First-principles data

We ran DFT (r2SCAN) on Ga4CoSr [Pmma, #51] and found that its heat of formation is -0.35 eV/atom. We ran r2SCAN+rVV10 on amorphous Hf35Ti34Sc31 oxide (remark: a learned potential made the glass; this method failed its lab check; its conductivities tend to be low) and found that its κ_AF at 300 K is 0.999 W/m·K and its thermal diffusivity α at 300 K is 0.382 mm²/s. When NaRaIrH6 [F-43m] is calculated with DFT (r2SCAN), the volume is 14.1 Å³ per atom. We ran r2SCAN+U+rVV10 shifted to the HSE06 gap on FeCuBr4 [I-4, #82] and found that its RI (long-wavelength limit) is 2.24, its electronic dielectric constant is 5.03, its refractive index at 589 nm is 3.21, its optical anisotropy Δn in the long-wavelength limit is 0.139, its birefringence at 589 nm is 0.592 and its E_onset (direct absorption, α = 1/μm) is 2.12 eV. We ran DFT (r2SCAN) on the Ru5Zr2Si3 (001) surface [Cmc21, #36] and found that its specific surface energy is 2.45 J m⁻². We ran PET-OMAD-S (machine-learned potential) on TaTiWMo [F-43m] and found that its Voigt–Reuss–Hill shear modulus is 38.21 GPa, its E_Hill is 107.6 GPa, its single-crystal elastic constant C11 is 259.0 GPa, its single-crystal elastic constant C12 is 163.9 GPa, its single-crystal elastic constant C44 is 33.00 GPa and its Poisson's ratio (Voigt–Reuss–Hill average) is 0.408. When MoNbSi4C6 [P3m1, #156] is calculated with MACE-MPA-0 (machine-learned potential), the volume is 11.6 Å³ per atom. When NbGe2 [I4/mmm] (+1.5% biaxial strain in the (001) plane) is calculated with DFT (PBEsol), the DOS near E_F (about ±0.2 eV) is 0.325 states/eV per atom, the mean Fermi velocity ⟨v_F⟩ is 6.771 10⁵ m/s, the energy difference ΔE with respect to the unstrained lattice is 7.261 meV/atom and the ⟨σ_∥⟩ (tension positive) is 4.869 GPa. We ran r2SCAN+rVV10 on U3CeK4S8 [R-3m, #166] and found that its net magnetic moment μ is 0.62 Bohr magnetons per atom. When Bi5Au2Sr4 [P2/m, #10] is calculated with r2SCAN+rVV10, the L* is 83, the a* value is -4, the b* coordinate in CIELAB colour space is 15 and the C* (CIELAB color) is 16. When Nb2Co2GaSb [I-42d] is calculated with r2SCAN+SOC (remark: The undoped crystal's own electrons and holes change the coefficient by 10 μV/K or more up to 10¹⁹ per cm³ at 900 K, and the second set's often at heavier doping and lower temperature too. Those values hang on the gap, and on giving electrons and holes the same relaxation time. HSE06 gives these bands a gap of 1.22 eV), the intrinsic a-axis thermopower at 600 K is 61 uV/K, the intrinsic a-axis thermopower at 900 K is -65 uV/K, the Seebeck coefficient along c at zero doping and T = 600 K is -122 uV/K and the Seebeck coefficient along c at zero doping and T = 900 K is -102 uV/K. We ran DFT (r2SCAN) on the ReCaBa2O6 (100) surface [P-1, #2] (Ca termination above BaO2) and found that its electron work function is 2.42 eV. When C10H7O5W [P-1, #2] is calculated with r2SCAN+rVV10, the average Bader volume of W is 14.0 Å^3, the average Bader volume of H is 6.1 Å^3, the average Bader volume of C is 9.2 Å^3 and the average Bader volume of O is 17.4 Å^3. When SiCl2 [Pnma] is calculated with r2SCAN+rVV10, the elastic shear modulus is 7.1 GPa, the Young's modulus E is 17.8 GPa, the ν is 0.25, the density is 2.02 g/cm3, the bulk modulus under hydrostatic loading is 10.3 GPa and the elastic anisotropy index Aᵁ is 3.9. When LaCu2In4 [Pnma] is calculated with DFT (r2SCAN), the plasma frequency is 3.50 eV, the rms electron group velocity at E_F is 5.69 ×10⁵ m/s, the ρ·λ is 24.6 ×10⁻¹⁶ Ω m², the minimum unscreened plasma frequency is 2.73 eV, the ħω_p (max) is 4.17 eV and the figure of merit ρλ along the optimal transport axis is 18.0 ×10⁻¹⁶ Ω m². When GaCoFe [P-3m1, #164] is calculated with DFT (r2SCAN), the calculated E_gap is 0.00 eV. We ran hybrid DFT (HSE06) on CaRbSb [P4/nmm, #129] and found that its calculated E_gap is 2.24 eV. We ran SCAN+rVV10 on Cs3Na6SbAs2O12 [I222] (+4.5% shear strain between [010] and [001]) and found that its calculated min. direct gap is 3.349 eV. We ran r2SCAN+rVV10 on a hexagonal Pt2B (0001)/tetragonal CsN3 (100) stack and found that its minimum atom–atom distance between film and substrate is 2.13 Å and its dipole-induced potential shift at the interface is 2.61 eV. We ran a learned potential, on slabs that it relaxed and DFT didn't on ScGeTe [P4/nmm, #129] and found that its Wulff-averaged surface energy from slabs optimized by a machine learning interatomic potential without DFT relaxation is 0.63 J m⁻², its surface area share of the dominant form in the equilibrium morphology (slabs relaxed by ML potential, not DFT) is 51 %, its flatness of the equilibrium crystal shape from slabs relaxed with a machine-learning potential rather than DFT is 1.62, its equilibrium morphology elongation (slabs optimised with an ML potential, not with DFT) is 1 and its Wulff particle sphericity Ψ (surface slabs relaxed by a machine-learning force field, not DFT) is 0.90. When Rb2Se5 [P212121, #19] is calculated with r2SCAN+rVV10, the bulk modulus divided by modulus of rigidity is 1.89, the longitudinal speed of sound is 2.52 km/s, the S-wave velocity V_S is 1.40 km/s, the v_m is 1.56 km/s, the Debye temperature θ_D is 148 K and the minimum lattice thermal conductivity is 0.30 W/m·K. When PdSnTe3Se [P3m1, #156] ((0001) plane strained biaxially by +1.5%) is calculated with DFT (PBEsol), the DOS near E_F (about ±0.2 eV) is 0.457 states/eV per atom, the energy difference ΔE with respect to the unstrained lattice is 2.858 meV/atom and the ⟨σ_∥⟩ (tension positive) is 1.170 GPa. We ran r2SCAN+SOC on electrons in the conduction band of Sn2SrAs2 [R-3m, #166] (remark: The undoped crystal's own electrons and holes change the coefficient by 10 μV/K or more up to 10¹⁹ per cm³ at 300 K, up to 10²⁰ at 600 K and up to 10²⁰ at 900 K, and the second set's often at heavier doping and lower temperature too. Those values hang on the gap, and on giving electrons and holes the same relaxation time. r2SCAN usually makes a gap too narrow. HSE06 gives these bands a gap of 0.03 eV) and found that its S at carrier concentration 1e+18 cm⁻³ and T = 900 K is -73 uV/K, its S at carrier concentration 1e+19 cm⁻³ and T = 900 K is -88 uV/K, its S at carrier concentration 1e+20 cm⁻³ and T = 900 K is -175 uV/K and its S at carrier concentration 1e+21 cm⁻³ and T = 900 K is -100 uV/K. We ran r2SCAN+rVV10 on Ag2LaSb2 [Cmcm, #63] and found that its density is 8.09 g/cm3, its formation energy with respect to competing phases is 39 meV/atom, its cohesive energy is 3.88 eV/atom and its DOS at the Fermi level is 0.31 per eV per atom. When Hg5FeZr6 [Immm, #71] is calculated with DFT (PBEsol), the heat of formation is -0.24 eV/atom. When PdScLiGe [P-43m, #215] is calculated with PET-OMat-S (machine-learned potential), the isotropic aggregate V_S is 2.356 km/s and the Debye characteristic temperature from elastic data is 308.3 K. When NpAg2CaS4 [I-4m2, #119] is calculated with DFT (r2SCAN), the hull distance is 23 meV/atom, the cohesive energy is 4.35 eV/atom, the density is 5.86 g/cm3 and the DFT+SOC formation energy is -1.339 eV/atom. When IrCrP [Pnma, #62] is calculated with DFT (r2SCAN), the volume is 13.7 Å³ per atom. We ran DFT (r2SCAN) on Ir-193 Moessbauer spectrometry of CuIrRhZr [Pmmm, #47] and found that its Ir isomer shift relative to Ir metal is 0.68 mm/s. We ran DFT (PBE) on tetragonal thallium monoselenide and found that its heat of formation is -0.27 eV/atom. Experiment gives it a formation enthalpy of -61 kJ/mol (α, 298.15 K, electrochemical cell). We ran r2SCAN+rVV10 on NH4SbF6 [C2/c, #15] and found that its heat of formation is -1.83 eV/atom. We ran DFT (r2SCAN) on type-II clathrate elemental silicon and found that its volume is 23.3 Å³ per atom. Experimentally, Si (Ia-3) has a volume of 18.26 Å³/atom (diffraction).